First-principles data

Compound & Space group & System & Theory & Average volume per atom [Å^3/atom] & experimental value \\
\hline
Sc$_2$SeS$_2$ & Immm, #71 & - & DFT (r2SCAN) & 23 & - \\
Nb$_{16}$Ac$_2$Ba$_5$O$_{40}$ & P2/m, #10 & spin-unpolarized & DFT (r2SCAN) & 14 & - \\
Ti$_5$Te$_4$ & I4/m, #87 & - & DFT (r2SCAN) & 22 & volume 21.65 Å³/atom (diffraction) \\
antifluorite dilithium selenide & - & - & r2SCAN+rVV10 & 18 & volume 18.05 Å³/atom (diffraction) \\
Pt$_3$Y$_2$Si & P2$_1$, #4 & - & DFT (r2SCAN) & 19 & - \\
wurtzite zinc monosulfide & P6$_3$mc, #186 & (0001) in-plane biaxial strain of -1% & PBEsol+D3 & 18 & unstrained ZnS (P63mc): volume 19.81 Å³/atom (diffraction) \\
lithium borocarbide (LiBC) & P6$_3$/mmc, #194 & under 6 GPa pressure & DFT-PBEsol & 7 & - \\
Ga$_6$S$_7$ & P3m1, #156 & - & DFT (r2SCAN) & 22 & - \\